DFT results

HSE06 predicts that RbCa₂ReN₄ in Pmn2₁ has a calculated minimum direct band gap of 4.01 eV, a calculated band gap including spin-orbit coupling of 3.94 eV and a calculated direct gap E_g,dir with spin-orbit coupling included of 4.00 eV.
HSEsol predicts that Ga2ZrSe4 in P3m1 has a calculated minimum direct band gap of 1.61 eV, a calculated band gap including spin-orbit coupling of 0.74 eV, a mass density of 5.08 g/cc and a decomposition energy ΔE_d (compound minus competing phases) of 3 meV atom⁻¹.
HSE06 gives AgCu₂NbSe₄ in P-42m a calculated minimum direct band gap of 2.71 eV, a calculated band gap including spin-orbit coupling of 2.12 eV, a mass density of 5.18 g/cc and a decomposition energy ΔE_d (compound minus competing phases) of -6 meV atom⁻¹.
HSE06 predicts that Sr₂Ag₂SeSF₂ in P4mm has a calculated minimum direct band gap of 2.15 eV and a calculated band gap including spin-orbit coupling of 2.10 eV.
HSE06 predicts that montroydite (HgO) in Pnma has a calculated minimum direct band gap of 2.96 eV.
r²SCAN+rVV10 gives K₂In₂Se₃ in C2/m a calculated minimum direct band gap of 1.48 eV.
HSE06 predicts that Cs₂ReCl₆ in Fm-3m has a calculated minimum direct band gap of 3.09 eV.
r²SCAN+U predicts that Ba2MnZrO6 in Fm-3m has a calculated minimum direct band gap of 2.34 eV.
GW (G₀W₀@r²SCAN) gives Ti2RuPdSb2 in I-42d a calculated minimum direct band gap of 1.07 eV, a quasiparticle renormalization factor Z at the VBM of 0.71, a quasiparticle weight at the conduction band minimum of 0.70, a calculated band gap including spin-orbit coupling of 0.87 eV and a calculated direct gap E_g,dir with spin-orbit coupling included of 1.03 eV.
HSE06 gives Ba2MgS2Br2 in I4/mmm a calculated minimum direct band gap of 3.83 eV and a calculated band gap including spin-orbit coupling of 3.41 eV.
r²SCAN+rVV10 predicts that NbBr₃Cl in C2/m has a calculated minimum direct band gap of 1.09 eV.
r²SCAN+rVV10 gives LuMoO₄ in P-1 (spin polarization neglected) a calculated minimum direct band gap of 1.05 eV.
HSE06 predicts that Zr₃SnO₈ in P2 has a calculated minimum direct band gap of 5.35 eV and a calculated band gap including spin-orbit coupling of 5.23 eV.
r²SCAN+rVV10 gives half-Heusler NbIrGe in F-43m a calculated minimum direct band gap of 1.49 eV.
HSE06 predicts that Li₂SiTe₂Se in Cmc2₁ has a calculated minimum direct band gap of 2.37 eV and a calculated band gap including spin-orbit coupling of 2.17 eV.
HSE06 gives C7H7NS4W in P-1 a calculated minimum direct band gap of 2.27 eV, a calculated band gap including spin-orbit coupling of 2.21 eV and a calculated direct gap E_g,dir with spin-orbit coupling included of 2.27 eV.
HSE06 predicts that Sr₂Al₂S₅ in C2/c has a calculated minimum direct band gap of 4.49 eV, a calculated band gap including spin-orbit coupling of 4.42 eV, a mass density of 2.97 g/cc and a decomposition energy ΔE_d (compound minus competing phases) of 39 meV atom⁻¹.
HSE06 gives Na₃La₂YSe₆ in C2/m a calculated minimum direct band gap of 2.90 eV and a calculated band gap including spin-orbit coupling of 2.68 eV.
r²SCAN0 gives rhombohedral As (remark: it relaxed far from the starting structure) a calculated minimum direct band gap of 2.72 eV. Experimentally, As (orthorhombic, Cmce) has a band gap of 0.3 eV (approximate, electrical gap, conductivity vs temperature).
HSE06 gives ordered Mg₀.₂₅Cd₀.₇₅Se in P-43m a calculated minimum direct band gap of 2.04 eV.
HSE06 predicts that KMnPO4·H2O in Pmn21 has a calculated minimum direct band gap of 5.13 eV.
mTASK gives wurtzite ZnS in P63mc (on the r2SCAN structure) a calculated minimum direct band gap of 4.13 eV. In the lab, it shows a band gap of 3.91 eV (2H, 2 K, gap at Gamma).
HSE06 predicts that SrTe₂S in P-42₁m has a calculated minimum direct band gap of 1.15 eV and a calculated band gap including spin-orbit coupling of 0.77 eV.
HSE06 predicts that TmCrTeO₆ in P-31c (remark: 4f levels left out) has a calculated minimum direct band gap of 4.67 eV and a calculated band gap including spin-orbit coupling of 4.47 eV.
HSE06 gives CrUSe₄ in P2/m a calculated minimum direct band gap of 1.43 eV.
r²SCAN0 predicts that monoclinic Ba₂BiTaO₆ has a calculated minimum direct band gap of 4.54 eV, a mass density of 8.13 g/cc and a decomposition energy ΔE_d (compound minus competing phases) of 22 meV atom⁻¹. Experimentally, Ba2BiTaO6 (R-3) has a band gap of 3.2 eV (film, 40 nm, optical absorption).
HSE06 gives LiCaUBr₆ in P-31c a calculated minimum direct band gap of 3.17 eV.
r²SCAN+U predicts that Pu(HF₂)F₂ in Cmcm has a calculated minimum direct band gap of 1.67 eV and a calculated band gap including spin-orbit coupling of 1.65 eV.
HSE06 gives SiO2 in I4/m a calculated minimum direct band gap of 8.51 eV. Measurements on SiO2 (P42/mnm) find an optical gap of 8.75 eV (single crystal, 290 K, optical absorption threshold).
HSE06 predicts that Li₄GeTcO₆ in C2 has a calculated minimum direct band gap of 3.44 eV.
HSE06 gives RaPb₃Br₈ in Pm-3m a calculated minimum direct band gap of 3.66 eV, a calculated band gap including spin-orbit coupling of 3.06 eV and a calculated direct gap E_g,dir with spin-orbit coupling included of 3.06 eV.
HSE06 gives Cs₂NaLuI₆ in Fm-3m a calculated minimum direct band gap of 4.41 eV, a calculated band gap including spin-orbit coupling of 4.15 eV and a calculated direct gap E_g,dir with spin-orbit coupling included of 4.15 eV.